First-principles data

We ran HISS on the (10$\bar{1}$0) facet of hexagonal Cu$_4$ScLa [P6/mmm] (3.7 Å film) (remark: doubtful) and found that its DOS near E$_F$ (about ±0.2 eV) is 0.598 states/eV per atom.
We ran r²SCAN+rVV10 on triclinic C$_{12}$H$_{14}$ClN$_5$O$_4$ [P$\bar{1}$] and found that its m$_e$* (4° from [100]) is 6.8 mₑ, its electron effective mass at 20° from the b axis is 22 mₑ and its electron effective mass in a direction tilted 14 degrees from the perpendicular to the ab plane is 44 mₑ.
When Fe4NiIr7 [P-3m1] is calculated with DFT (r2SCAN), the μ$_{0M}$ is 0.082 T and the DOS spin polarization at E$_F$ is -6 %.
We ran DFT (r2SCAN) on Fe5Rh4Ir [P4/mmm] and found that its enthalpy of formation is -0.22 eV per atom.
We ran DD-r²SCANH on trigonal Sr$_2$TeI$_2$ [P$\bar{3}$m1] and found that its calculated E$_g$ (direct) is 4.906 eV and its median photon energy hν for optical transitions is 7.900 eV.
In the lab, SnCl2 (Pnma) shows a band gap of 3.9 eV (300 K, diffuse reflectance). We ran r²SCAN+rVV10 on PbCl2-type stannous chloride and found that its calculated smallest direct band-gap energy E$_g$,dir is 3.60 eV and its calculated band-gap energy (incl. SOC) is 3.31 eV.
When p-type conduction in chalcopyrite In$_{0.5}$Al$_{0.5}$As is calculated with r²SCAN + spin-orbit coupling, the peak relaxation-time-normalized power factor at 300 K is 9.5 ×10¹⁰ W/(m K² s), the peak relaxation-time-normalized power factor at 600 K is 34 ×10¹⁰ W/(m K² s) and the peak relaxation-time-normalized power factor at 900 K is 65 ×10¹⁰ W/(m K² s).
We ran hybrid DFT (HSE06) on monoclinic CsNS$_2$O$_4$F$_2$ (cesium bis(fluorosulfonyl)imide) [P2$_1$/c] and found that its calculated smallest direct band-gap energy E$_g$,dir is 7.68 eV and its calculated band-gap energy (incl. SOC) is 7.65 eV.
When trigonal Sn$_2$Ti$_4$CP [P$\bar{3}$m1] (1 + 1 superlattice) is calculated with PET-OMat-S (machine-learned potential), the Voigt–Reuss–Hill shear modulus is 69.12 GPa, the Hill-averaged Young's modulus is 173.9 GPa, the Γ-point frequency of the computational cell's topmost phonon branch is 554.7 1/cm, the ν$_H$ is 0.258, the aggregate compressional wave velocity V$_P$ is 5.978 km/s and the polycrystalline transverse sound velocity is 3.416 km/s.
When tetragonal B$_3$N$_2$P [I$\bar{4}$m2] (+4.5% uniaxial strain along [100]) is calculated with GFN1-xTB (tight binding), the volume is 8.0 Å³ per atom.
We ran DFT (r2SCAN) on tetragonal RuNiSc$_6$ [I4/mmm] and found that its V$_{zz}$ at the Ni nucleus is -0.39 ×10²¹ V/m², its EFG asymmetry parameter η at the Ni site is 0.00, its modulus of the nickel nuclear quadrupole coupling e²Qq/h is 1.54 MHz, its highest nuclear quadrupole resonance frequency of nickel is 0.768 MHz, its V$_{zz}$ at the Ru nucleus is -2.20 ×10²¹ V/m² and its EFG asymmetry parameter η at the Ru site is 0.00.
When tetragonal RuLaGeO [P4/nmm] is calculated with r²SCAN+rVV10, the reflectivity at 450 nm is 31 %, the reflectivity at 550 nm is 35 %, the reflectivity at 633 nm is 28 % and the reflectivity at 650 nm is 25 %.
When cubic IrCu$_6$O$_8$Br [Fm$\bar{3}$m] is calculated with DFT (r2SCAN), the 11 component of the elastic stiffness tensor in Voigt notation is 249 GPa, the 12 component of the elastic stiffness tensor in Voigt notation is 138 GPa and the 44 component of the elastic stiffness tensor in Voigt notation is 71.9 GPa.
We ran DFT (r2SCAN) on monoclinic AcAsO$_3$ [P2$_1$/m] and found that its CB effective mass m$_e$* at 12° from the a* direction is 1.1 mₑ, its m$_e$* along b is 1.3 mₑ and its electron mass 12° off the c-axis is 2.3 mₑ.
When tetragonal CuTi$_4$Ge$_3$ [I4/mcm] is calculated with DFT (r2SCAN), the titanium 3d occupation number per atom is 3.0, the E$_F$-referenced center of mass of the occupied Ti 3d partial DOS is -1.69 eV, the copper 3d occupation number per atom is 9.7, the E$_F$-referenced center of mass of the occupied Cu 3d partial DOS is -3.52 eV, the germanium 4s occupation number per atom is 1.4 and the E$_F$-referenced center of mass of the occupied Ge 4s partial DOS is -9.35 eV.
We ran r²SCAN with HSE06 band edges on the point defect $\mathrm{Se_{i}}$ in orthorhombic Mg$_2$SiSe$_4$ [Pnma] and found that its number of unpaired electrons in the +2 charge state is 0.00, its number of unpaired electrons in the +1 charge state is 1, its number of unpaired electrons in the 0 charge state is 0.00 and its number of unpaired electrons in the -2 charge state is 0.00.
We ran r²SCAN + spin-orbit coupling on Li3TaO4 [Pmn21] and found that its spin-splitting energy ΔE (VB) is 58 meV and its spin-splitting energy ΔE (CB) is 0.00 meV.
When monoclinic Pd$_4$Sr$_3$Si$_2$ [C2/m] is calculated with DFT (r2SCAN), the interband imaginary permittivity ε″ at 0.5 eV is 52, the interband imaginary permittivity ε″ at 0.75 eV is 33, the interband imaginary permittivity ε″ at 1 eV is 21, the interband imaginary permittivity ε″ at 1.25 eV is 16, the interband imaginary permittivity ε″ at 1.5 eV is 15 and the interband imaginary permittivity ε″ at 2 eV is 10.
We ran SevenNet-0 (machine-learned potential) on a neutral Sb vacancy in a sheet of MgSb2F8 (33-atom cell, from the pure elements) and found that its formation energy is 5.27 eV.
We ran r²SCAN+rVV10 with HSE06 band edges on the WSSe/WSeS vdW heterojunction and found that its conduction-band offset (WSSe minus WSeS) is 0.659 eV.
As measured, Zn on GaAs has a Schottky barrier for electrons of 0.81 eV (film, 1e+16 carriers per cm³, MOCVD-grown GaAs, metal deposited in UHV, I-V) and a Schottky barrier for holes of 0.35 eV (p-type, after heat-induced Zn penetration of native oxide). When GaAs(110) with a Zn overlayer is calculated with r²SCAN with HSE06 band edges (remark: this method failed a lab check: a barrier's change between two contacts on one III–V crystal; this method failed a lab check: a barrier's change between two nitrides or other such compounds on Si or Ge), the E$_c$ − E$_F$ at the interface is 0.623 eV and the E$_F$ − E$_v$ at the interface is 0.602 eV.
When hexagonal Ga$_2$Au$_2$HfBa [P$\bar{6}$m2] is calculated with DFT (r2SCAN), the color coordinate L* is 73, the a* is 1, the yellowness (b*) is -2 and the CIELAB chroma C* is 2.
We ran DFT (r2SCAN) on monoclinic potassium chlorate [P2$_1$/m] and found that its density-of-states mass of conduction electrons is 3.5 mₑ, its N$_C$ (300 K) is 1.7e+20 per cm³, its splitting between the lowest and second-lowest conduction bands is 0.00 eV, its m$_h$ is 9.5 mₑ, its DOS effective mass m*$_{DOS}$ (holes) is 11 mₑ and its hole effective density of states (Nv) at 300 K is 9.5e+20 per cm³.
We ran DFT (r2SCAN) on hexagonal Al$_6$Au$_3$La$_2$ [P$\bar{6}$2m] and found that its ħω_p is 3.53 eV, its v$_F$,rms is 4.23 ×10⁵ m/s, its ρ$_0$ × λ is 18.9 ×10⁻¹⁶ Ω m², its ħω_p,min is 2.78 eV, its largest principal plasma frequency is 4.68 eV and its resistivity–mean free path product along the best axis is 9.58 ×10⁻¹⁶ Ω m².